DFT results

| compound | symmetry | method | result | experimental value |
|---|---|---|---|---|
| CrSBr | Pmmn | r²SCAN+rVV10 | Curie temperature T_C 172 K; mean-field estimate of the ordering temperature 330 K; asymptotic Curie temperature 330 K; spin wave (SW) bandwidth W_SW 81 meV | highest magnon energy = 45 meV (roughly, by inelastic neutron scattering, on single crystals); CrSBr (FeOCl type, Pmmn): Curie temperature = 146 K (monolayer, second harmonic generation) |
| Nb2W3Al | R-3m | DFT-HSE06 | cell volume per atom 16.8 Å³ per atom | - |